PET-MAD-S 1.6+D3(BJ) (machine-learned potential) run on AlSeCl7 (P1) finished: mean atomic volume = 26.8 Å^3/atom [expt.: volume 28.02 Å³/atom (diffraction)]
HSE06+D3 run on TlBi2B5O12 (Pnma) finished: mean atomic volume = 11.9 Å^3/atom
DFT-r2SCAN run on Ca2Co7 (R-3m) finished: mean atomic volume = 14.6 Å^3/atom
DFT-r2SCAN run on CaMnGe (P4/nmm) finished: mean atomic volume = 21.4 Å^3/atom [expt.: volume 21.68 Å³/atom (diffraction)]
DFT-r2SCAN run on Hf3ZrC4 (Pm-3m) finished: mean atomic volume = 12.6 Å^3/atom
r2SCAN+rVV10 run on LiCaAlN2 (P21/c) finished: mean atomic volume = 11.3 Å^3/atom
EAM (force field) run on Pd4CoNi4 (I4/mmm) finished: mean atomic volume = 12.9 Å^3/atom
DFT-r2SCAN run on Hf3Zr2Mn (Cmmm) finished: mean atomic volume = 20.5 Å^3/atom
r2SCAN+U run on Na2TlMnO4 (P2/m) finished: mean atomic volume = 12.1 Å^3/atom
DFT-r2SCAN run on Na2LaReN4 (I-4) finished: mean atomic volume = 17.5 Å^3/atom
vdW-DF3-opt1 run on MgZn3Se4 (Pm) finished: mean atomic volume = 23.1 Å^3/atom
optB88-vdW run on Y4AsBiSb2 (Cmmm), -1.2% (001) biaxial strain finished: mean atomic volume = 28.7 Å^3/atom
r2SCAN+D3(BJ) run on TiPt3S3Te4Se (Cm) finished: mean atomic volume = 22.9 Å^3/atom
DFT-HSE06 run on In7GaP5Sb3 (R3m), +0.75% (0001) biaxial strain finished: mean atomic volume = 28.6 Å^3/atom
SevenNet-0 (machine-learned potential) run on CuGeF6 (P-31c) finished: mean atomic volume = 12.1 Å^3/atom
PET-OMat-S (machine-learned potential) run on Ta2Ru2NiCo3 (C2/m) finished: mean atomic volume = 13.1 Å^3/atom
r2SCAN+D3(BJ) run on K3CuO2 (Ibam) finished: mean atomic volume = 19.2 Å^3/atom
DFT-r2SCAN run on Sc2Pd3Cu (P-3m1) finished: mean atomic volume = 16.2 Å^3/atom
DFT-r2SCAN run on LaFeGe3 (I4mm), -2.25% (001) biaxial strain finished: mean atomic volume = 18.2 Å^3/atom [expt.: unstrained LaFeGe3 (I4mm): volume 19.01 Å³/atom (295 K, diffraction)]
r2SCAN+U run on RbBa2NpO5 (Immm) finished: mean atomic volume = 19.8 Å^3/atom
DFT-PBEsol run on V4Cr3Fe (C2) finished: mean atomic volume = 11.8 Å^3/atom
DFT-r2SCAN run on Ru2ZnSn (Fm-3m) finished: mean atomic volume = 14.9 Å^3/atom
DFT-r2SCAN run on CaZnOS (Cmc21) finished: mean atomic volume = 17.6 Å^3/atom
DFT (LDA) run on Cs3RbOI2 (Immm) finished: mean atomic volume = 40.8 Å^3/atom